First-principles data

formula  symmetry  expt.  method  isochoric heat capacity (50 K) [J/(mol K)]  isochoric heat capacity (100 K) [J/(mol K)]  isochoric heat capacity (200 K) [J/(mol K)]  isochoric heat capacity (298 K) [J/(mol K)]  isochoric heat capacity (600 K) [J/(mol K)]  isochoric heat capacity (1000 K) [J/(mol K)]
La4N2S3  Pnnm  -  r²SCAN  55.8  123.3  181.8  201.6  218.7  222.3
Ag2CdSiSe4  I-42m  -  r2SCAN+rVV10  84.8  138.4  176.0  187.2  196.0  198.4
Zr3Al  Pm-3m  -  r²SCAN  25.2  62.4  87.2  94.0  98.4  99.2
Mg3CoO4  Cmmm  -  r2SCAN+U  6.4  40.0  114.4  151.2  185.6  194.4
Zn2OS  I-42d  -  r²SCAN  19.2  43.6  73.2  85.6  95.6  98.4
Ag2S  Cmcm  Ag2S (α): heat capacity 76.53 J/(mol K) (298 K)  r²SCAN  40.8  55.5  67.8  71.4  73.8  74.4
Nd(OH)2Cl  P21/m  -  r²SCAN  19.2  47.4  83.4  102.6  123.6  131.4
SrCa4P8  C2/m  -  r²SCAN  57  157  255  289  315  321
Tl2Pt2O7 pyrochlore  -  -  r²SCAN  41  89  164  207  253  266
Pb2UTeO8  P21/c  -  r²SCAN  62  122  199  240  281  292
MgV4O9  P4/n  -  r2SCAN+U  31  99  199  253  316  336
KGa(SO4)2  C2/m  -  r²SCAN  40  91  155  196  257  281
ordered In0.5Al0.5Sb  I-42d  -  r2SCAN+rVV10  19.0  32.8  43.6  46.8  49.0  49.6
La2Si2O7  P1  -  r²SCAN  32  84  152  192  244  263
Bi2O3  P-421c  Bi2O3 (P21/c): heat capacity 114 J/(mol K) (298.15 K, evaluated compilation)  r²SCAN  34.5  62.5  92.5  106.0  119.0  122.5
La3Cu3Sb4  I-43d  -  r²SCAN  109  196  234  242  248  249
CuInAl4Se8  C2  -  r²SCAN  111  206  291  319  342  346
MgZnGeO4  P4122  -  r²SCAN  10.5  39.2  93.8  126.7  159.6  168.7
UCl3·6H2O  P2/c  -  r2SCAN+rVV10  79  158  260  317  389  438
langasite Ba3Fe3NbSi2O14  -  -  r2SCAN+U  92  205  347  428  524  554
NaLaTiO4  P4/nmm  -  r²SCAN  28.7  70.7  118.3  141.4  163.8  170.8
Na2UTe2O10  C2/m  -  r²SCAN  54  135  234  285  345  363
Ni2Ga3  P-3m1  -  r²SCAN  29.0  75.5  108.0  116.5  122.5  124.0
Hf5Ge4  Pnma  -  r²SCAN  72.0  152.1  200.7  213.3  221.4  223.2